At the r2SCAN+D3(BJ) level, Nb2CSe2 (R-3m) (started as R-3m) shows a density of states within about 0.2 eV of the Fermi level of 0.217 states/eV per atom and an energy relative to the P-3m1 structure of 2.63 meV/atom.
At the r²SCAN level, intermetallic Fe4Pt5Au (P4/mmm) shows a permittivity at 633 nm (ε1) of -1.8 and a permittivity at 633 nm (ε2) of 27.
According to AMSET without the carriers' screening of phonons (r2SCAN's bands fitted to HSE06's, with spin-orbit coupling), Al2SiTe (I-42d) has a share of polar phonons in the pure crystal's scattering of holes at 600 K of 88 %, a ratio of the best axis's peak power factor with holes at 600 K by AMSET to the worst axis's at that doping of 1.1, a peak power factor with holes at 600 K by AMSET along the best axis of 33.3 μW/(cm K²), a conductivity with 10¹⁹ holes per cm³ at 600 K by AMSET of 69 S/cm and a mobility with 10¹⁹ holes per cm³ at 600 K by AMSET of 43 cm²/(V s).
According to PBEsol+SOC, orthorhombic PtGe has a resistivity at 300 K of 27 μΩ cm.
At the r²SCAN level, (ZnO)0.477(In2O3)0.163(SnO2)0.279(WO3)0.081 glass (remark: a learned potential made the glass) shows a static dielectric constant of 17.187.
At the PBEsol+DMFT level, CaPdAgPb2 (I-4m2) shows a computed band gap of 0.0 eV.
According to r2SCAN+rVV10, K3SbSe4 (R3c) has a volume of 31 Å³ per atom. In the lab, it shows a volume of 31.74 Å³/atom (diffraction).
According to r²SCAN, the zirconium tungsten silicide Zr2WSi2 (P4/mbm) has a formation energy of -0.8 eV per atom.